First-principles data

r²SCAN+D4 gives orthorhombic arsenic trifluoride (AsF3) in #62 a net magnetization of 0.0 μ_B/atom.
PBEsol predicts that B1 strontium selenide(110) (19.7 Å film) has a conduction band minimum below the vacuum level of 2.4 eV. Experimentally, SrSe (Fm-3m) has a surface electron affinity of 1.77 eV (temperature dependence of conductivity and thermionic emission).
r²SCAN+rVV10 predicts that rhombohedral tungsten disulfide has a cell volume per atom of 18 Å³ per atom. Measurements on it find a volume of 17.74 Å³/atom (diffraction).
WC predicts that zinc-blende ZnS in F-43m (-1.5% biaxial strain in the (001) plane) has a direction-averaged hole mass mh (harmonic mean) of 0.364 m_0. When unstrained ZnS (zincblende, F-43m) is measured, the hole mass is 0.59 m_e (300 K).
r²SCAN predicts that monoclinic LiZn2GaO4 (lithium zinc gallium oxide) in #7 has a net magnetization of 0.0 μ_B/atom.
r²SCAN gives SrBiMn2O6 in I4mm a cell volume per atom of 12 Å³ per atom.
PBEsol gives rhombohedral magnesium germanium nitride (MgGeN2) in #160 a compression modulus of 138 GPa.
PBEsol gives B1 calcium oxide a calculated electronic band gap of 3.6 eV. As measured, it has a band gap of 6.9 eV (rocksalt).
PBE gives rhombohedral Ca2PI in #166 a static relative permittivity of 13.
r²SCANh predicts that tetragonal Pb2TiSnO6 (lead titanium tin oxide) in #99 has a net magnetization of 0.0 μ_B/atom.
PBE gives monoclinic Li2FeCrO4 (lithium iron chromium oxide) in #15 a cell volume per atom of 9 Å³ per atom.
PBE gives monoclinic intermetallic K4AuTlSn3 in #9 a ρ of 4.48 g/cm^3, a decomposition energy (negative if stable) of -22 meV/atom and a cohesive energy per atom of 2.32 eV atom⁻¹.
r²SCAN gives hexagonal Sc6Rh30Ge19 (scandium rhodium germanide) in #174 (no spin) a calculated electronic band gap of 0.0 eV.
PBE gives tetragonal ThCo2Ge2 (thorium cobalt germanide) in #139 a maximum local magnetic moment of 0.69 μ_B, a saturation magnetization of 0.18 T, an abs((N_↑ − N_↓)/(N_↑ + N_↓)) at EF of 21 % and an energy by which FM order is favored over the best competing order of 9 meV per magnetic atom.
r²SCAN+rVV10 gives tetragonal CdCs3Br4Cl in #140 a ρ of 4.21 g/cm^3, a decomposition energy (negative if stable) of 32 meV/atom and a cohesive energy per atom of 3.00 eV atom⁻¹.
HSE06 gives rhombohedral RbCN in #160 a calculated electronic band gap of 6.6 eV.
PBE gives a gallium-for-germanium substitution in rhombohedral ordered CoGe0.25Si0.75 in #146 (1 in 4) (remark: doubtful) a net spin magnetic moment per cell of 0.442 μ_B and a largest local magnetic moment (spin contribution) of 0.043 μ_B.
revPBE predicts that the (010) surface of monoclinic potassium hydrosulfide (KHS) in #11 (12.2 Å film) (remark: doubtful: it includes the strain energy of another functional's geometry) has a surface energy σ of 0.1 J m-2.
r²SCAN predicts that cubic RbNaHfF6 (rubidium sodium hafnium fluoride) in #216 has a centre of gravity of the occupied Rb p-orbital PDOS of -6.45 eV.
r²SCAN+rVV10 predicts that orthorhombic CsPb2InO6 (cesium lead indium oxide) in #71 has a ρ of 6.97 g/cm^3, a decomposition energy (negative if stable) of 26 meV/atom and a cohesive energy per atom of 4.03 eV atom⁻¹.
Boltzmann equation in PET-MAD (on a structure that the potential relaxed and DFT didn't) predicts that Rb3Lu3Te2S4 in P-3m1 (temperature: 300) has a MLIP-BTE ⟨κ_lat⟩ at 300 K of 2.40 W m⁻¹ K⁻¹, a lattice thermal conductivity (LTC) along the highest-LTC direction, MLFF-based BTE, 300 K of 3.10 W m⁻¹ K⁻¹, a smallest eigenvalue of κ_lat (ML potential, phonon BTE, T = 300 K) of 1.10 W m⁻¹ K⁻¹, a ratio of largest to smallest principal lattice thermal conductivity at 300 K from the phonon Boltzmann equation with a machine-learnt potential of 2.91, an isotropic average of κl at 300 K in the absence of isotopic disorder (MLFF-based Boltzmann transport calculation) of 2.50 W m⁻¹ K⁻¹ and a MLIP-predicted mean relative line width of the phonon modes at 300 K from the Peierls-Boltzmann equation of 2.0 %.
r²SCAN predicts that trigonal Li2Mg2W2O9 (lithium magnesium tungsten oxide) in #165 has a high-frequency dielectric constant ε∞ (r2SCAN) of 3.82.
r²SCAN predicts that Cs2Se in Pnma has a cell volume per atom of 45 Å³ per atom.
r²SCAN gives Mg2OsSi in P63/mmc a net magnetization of 0.0 μ_B/atom.